How well do first-principles methods describe monoclinic Ga2S3 (Cc)?

Entropy at 300 K. Calculations give 145 J/(K mol Ga2S3) with PET-OMAD-S (machine-learned potential), 143.8 J/(K mol Ga2S3) with DFT (PBEsol) and 139.8 J/(K mol Ga2S3) with r2SCAN meta-GGA. In the lab it is 142.3 J/(mol K) (standard entropy, 298 K), 142.8 J/(mol K) (standard entropy, monoclinic ordered metal-deficient zinc blende, powder, 298 K, integration of measured heat capacity) and 34 cal/(mol K) (standard entropy, 298 K).

Heat capacity at 300 K. Calculations give 112.6 J/(K mol Ga2S3) with PET-OMAD-S (machine-learned potential), 111.7 J/(K mol Ga2S3) with DFT (PBEsol) and 111 J/(K mol Ga2S3) with r2SCAN meta-GGA. Experiment gives 112.6 J/(mol K) (heat capacity, monoclinic ordered metal-deficient zinc blende, powder, 298 K, Tian-Calvet and relaxation calorimetry), 24.999 cal/(mol K) (heat capacity, 298 K) and 25 cal/(mol K) (heat capacity, 298 K).

Highest zone-center phonon (calculated without LO-TO splitting). Calculations give 377 cm⁻¹ with RPBE, 409.3 cm⁻¹ with HSE06 hybrid DFT, 405 cm⁻¹ with r2SCAN meta-GGA, 394 cm⁻¹ with B3LYP, 393 cm⁻¹ with DFT (PBEsol), 393 cm⁻¹ with PET-OMAD, harmonic, on a structure that the potential relaxed and DFT didn't, 406 cm⁻¹ with LAK, 383 cm⁻¹ with DFT (PBE), 415 cm⁻¹ with HSEsol, 421 cm⁻¹ with r2SCAN0, 398 cm⁻¹ with DFT-LDA, 392 cm⁻¹ with revTPSS, 372 cm⁻¹ with rVV10 and 378 cm⁻¹ with optB88-vdW. Measurements give 407 cm⁻¹ (powder, Raman scattering) and 411 cm⁻¹ (powder, infrared spectroscopy).

Band gap. Calculations give 3.53 eV with DD-RSH-CAM with spin-orbit coupling, 2.96 eV with HSE06 hybrid DFT, 3.96 eV with r2SCAN0, 2.01 eV with revTPSS, 2.33 eV with r2SCAN meta-GGA, 3.62 eV with PBE0, 3.60 eV with GW (G0W0 from HSE06), 1.64 eV with PBE+D4, 1.76 eV with DFT (PBEsol), 1.66 eV with DFT-LDA, 1.67 eV with DFT (PBE), 3.37 eV with GW (G0W0 from r2SCAN), 1.62 eV with vdW-DF3-opt2 and 3.05 eV with AK13. Experiment gives 3.44 eV (optical gap, α, monoclinic), 2.8 eV, 3.2 eV and 3.05 eV (monoclinic, single crystal, 300 K, thermoreflectance).

Cohesive energy. Calculations give 3.72 eV/atom with r2SCAN meta-GGA, 3.56 eV/atom with DFT (PBE), 3.58 eV/atom with the RPA on formation and cohesion (on r2SCAN's orbitals), 3.49 eV/atom with the RPA on formation and cohesion (on PBEsol's orbitals) and 3.87 eV/atom with r2SCAN+rVV10. In the lab it is 3.92 eV per atom (heats of formation).

Formation energy. Calculations give -0.631 eV/atom with revPBE, -0.788 eV/atom with HSE06 hybrid DFT, -0.816 eV/atom with r2SCAN+rVV10, -0.671 eV/atom with DFT (PBE), -0.728 eV/atom with OFR2, -0.707 eV/atom with vdW-DF2, -0.803 eV/atom with B3LYP, -0.689 eV/atom with DFT (PBEsol), -0.755 eV/atom with DFT-LDA, -0.821 eV/atom with r2SCAN+D4, -0.813 eV/atom with r2SCAN meta-GGA, -0.772 eV/atom with PET-OMat-S+D3(BJ) (machine-learned potential), -0.705 eV/atom with PBE+D3 and -0.885 eV/atom with r2SCAN0. Measurements give -122.8 kcal/mol, or -1.065 eV/atom (formation enthalpy, 298 K) and -516.3 kJ/mol, or -1.07 eV/atom (formation enthalpy, 298 K).

Volume. Calculations give 22.72 Å³/atom with CHGNet 0.3.0 (machine-learned potential), 21.43 Å³/atom with r2SCAN+rVV10, 21.34 Å³/atom with DFT (PBEsol), 24.57 Å³/atom with BLYP, 21.41 Å³/atom with r2SCAN+D3, 21.83 Å³/atom with SCAN, 21.9 Å³/atom with r2SCANh, 20.84 Å³/atom with HSE06+D3, 22.3 Å³/atom with HSE06 hybrid DFT, 21.97 Å³/atom with r2SCAN meta-GGA, 20.45 Å³/atom with DFT-LDA, 22.24 Å³/atom with PBE0, 21.33 Å³/atom with PET-OMAD-S (machine-learned potential) and 23.6 Å³/atom with B3LYP. In the lab it is 21.34 Å³/atom (294 K, diffraction).

Density. Calculations give 3.65 g/cm³ with r2SCAN+rVV10, 3.57 g/cm³ with r2SCANh, 3.793 g/cm³ with DFT-LDA, 3.56 g/cm³ with r2SCAN meta-GGA, 3.686 g/cm³ with DFT (PBEsol), 3.67 g/cm³ with HSEsol, 3.422 g/cm³ with DFT (PBE), 3.65 g/cm³ with r2SCAN+D4 and 3.51 g/cm³ with HSE06 hybrid DFT. Experiment gives 3.65 g/cm³ (298 K) and 3.7 g/cm³.

Bulk modulus. Calculations give 34 GPa with HSE06 hybrid DFT, 42 GPa with r2SCAN+rVV10, 40.87 GPa with PBE+D3(BJ), 32.48 GPa with PET-OMAD-S (machine-learned potential), 38 GPa with r2SCAN meta-GGA, 30.37 GPa with DFT (PBE) and 35.8 GPa with DFT (PBEsol). Measurements give 47 GPa (powder, high-pressure X-ray diffraction).